Computed values

DFT-r2SCAN gives NaAuSe (Pnma) an electronic permittivity by r2SCAN of 5.98.
When PbI2 (P-3m1) is measured, the electronic permittivity is 6.1 (2H, in the basal plane). DFT-r2SCAN gives 2H-plumbous iodide an electronic permittivity by r2SCAN of 5.66.
DFT-r2SCAN gives ferruccite (NaBF4) (Cmcm) an electronic permittivity by r2SCAN of 1.75.
In experiments on TlCl (Pm-3m), the electronic permittivity is 4.76 (293 K). DFT-r2SCAN predicts that thallium monochloride (Cmcm) has an electronic permittivity by r2SCAN of 4.76.
DFT-r2SCAN gives MgF₂·5H₂O (P-1) an electronic permittivity by r2SCAN of 2.08.
DFT-r2SCAN gives TlAuTe₃ (C2/c) an electronic permittivity by r2SCAN of 18.54.
In experiments on TeO2 (alpha, tetragonal paratellurite, P41212), the electronic permittivity is 5.38 (single crystal, along c, 300 K, FT-IR reflectance). DFT-r2SCAN predicts that γ-tellurium(IV) oxide has an electronic permittivity by r2SCAN of 4.41.
DFT-r2SCAN predicts that beta-B2O3 (Cmc21) has an electronic permittivity by r2SCAN of 2.89.
DFT-r2SCAN gives Be₃WN₄ (P-43m) an electronic permittivity by r2SCAN of 5.82.
DFT-r2SCAN predicts that LiTl₄F₅ (I4/m) has an electronic permittivity by r2SCAN of 4.14.
DFT-r2SCAN gives K₂MgTe₂ (Ibam) an electronic permittivity by r2SCAN of 3.96.
DFT-r2SCAN predicts that RbMo2SbO8 (C2/c) has an electronic permittivity by r2SCAN of 5.84.
DFT-r2SCAN gives BaSb₂S₄ (Imm2) an electronic permittivity by r2SCAN of 12.34.
DFT-r2SCAN predicts that CsAgCl₂ (I-4m2) has an electronic permittivity by r2SCAN of 3.03.
DFT-r2SCAN gives Mg2VN3 (Cc) an electronic permittivity by r2SCAN of 6.21.
DFT-r2SCAN gives SrCa₃O₄ (R-3m) an electronic permittivity by r2SCAN of 3.54.
DFT-r2SCAN gives CdZnS₂ (Pmc2₁) an electronic permittivity by r2SCAN of 5.43.
DFT-r2SCAN predicts that beta-SnF2 (P212121) has an electronic permittivity by r2SCAN of 3.24.
DFT-r2SCAN gives NaZn4AsTe3 (P63mc) an electronic permittivity by r2SCAN of 8.36.
Measurements on ZnSiP2 (I-42d) find an electronic permittivity of 9.26 (in the basal plane, 300 K, infrared reflectivity). DFT-r2SCAN gives chalcopyrite-type zinc silicon diphosphide an electronic permittivity by r2SCAN of 9.49.
DFT-r2SCAN gives RhAsO4 (I41md) an electronic permittivity by r2SCAN of 7.47.
DFT-r2SCAN predicts that Cs₂AgGeCl₅ (Cm) has an electronic permittivity by r2SCAN of 3.49.
DFT-r2SCAN predicts that tin hexaselenohypodiphosphate (Pc) has an electronic permittivity by r2SCAN of 9.35.
DFT-r2SCAN predicts that K₃Na₂Se₄I (R-3m) has an electronic permittivity by r2SCAN of 3.37.
DFT-r2SCAN predicts that δ-diyttrium trisulfide has an electronic permittivity by r2SCAN of 5.96.
DFT-r2SCAN gives cubic pyrochlore silver metaantimonate an electronic permittivity by r2SCAN of 4.25.
DFT-r2SCAN predicts that ilmenite-type TiSnO₃ (R-3) has an electronic permittivity by r2SCAN of 5.75.
DFT-r2SCAN gives SrBiS₂Br (Pnma) an electronic permittivity by r2SCAN of 5.86.
DFT-r2SCAN gives Cs₄SnSiP₄ (I222) an electronic permittivity by r2SCAN of 5.33.
DFT-r2SCAN predicts that Sb₂(AsO₄)(PO₄) (P2₁/m) has an electronic permittivity by r2SCAN of 3.55.
DFT-r2SCAN gives TlScGa₂O₆ (Cm) an electronic permittivity by r2SCAN of 4.25.
In experiments on CdTe (F-43m), the electronic permittivity is 7.21. DFT-r2SCAN gives zinc-blende CdTe (F-43m) an electronic permittivity by r2SCAN of 7.46.